Simulation summary

YPdZnIn (F-43m) by DFT (r2SCAN) -> bulk elastic modulus 95 GPa
In3GaAs2Sb2 (Amm2) by GAM -> bulk elastic modulus 36 GPa
HfMnAl (Imma) by DFT (r2SCAN) -> bulk elastic modulus 108 GPa
CaAu2Al (P6_3/mmc) by DFT (r2SCAN) -> bulk elastic modulus 67 GPa
Y6TeS12 (R-3) by DFT (r2SCAN) -> bulk elastic modulus 69 GPa
VFe4Al3 (P4/mmm) by DFT (r2SCAN) -> bulk elastic modulus 130 GPa
AgTa2F12 (P-1) by r2SCAN+rVV10 -> bulk elastic modulus 21 GPa
Ba3AgIn (Cmcm) by r2SCAN+rVV10 -> bulk elastic modulus 17 GPa
Hf2Co3Al (P-3m1) by DFT (r2SCAN) -> bulk elastic modulus 168 GPa
CsSCN (Pnma) by DFT (r2SCAN) -> bulk elastic modulus 13 GPa [experiment: bulk modulus = 13.2 GPa (adiabatic)]
LiBC (P-6m2) by DFT (r2SCAN) -> bulk elastic modulus 158 GPa
Ca4Ni3C5 (C2/m) by DFT (r2SCAN) -> bulk elastic modulus 87 GPa
Ti4Ni3Pt3 (Amm2), superlattice with a 1 + 1 repeat by MACE-MPA-0 (machine-learned potential) -> bulk elastic modulus 150 GPa
zircon-type LuVO4 (I4_1/amd) by PET-MAD-S 1.6+D3(BJ) (machine-learned potential) -> bulk elastic modulus 141 GPa [experiment: bulk modulus = 147 GPa (powder, high-pressure X-ray diffraction in methanol-ethanol)]
CaIrGe (P4/nmm) by DFT (r2SCAN) -> bulk elastic modulus 81 GPa
Mg4Ta2Ni3Pd3 (P4/mmm), fixed Mg4Ta2Pd3Pt3 cell by PET-OMat-S (machine-learned potential) -> bulk elastic modulus 77 GPa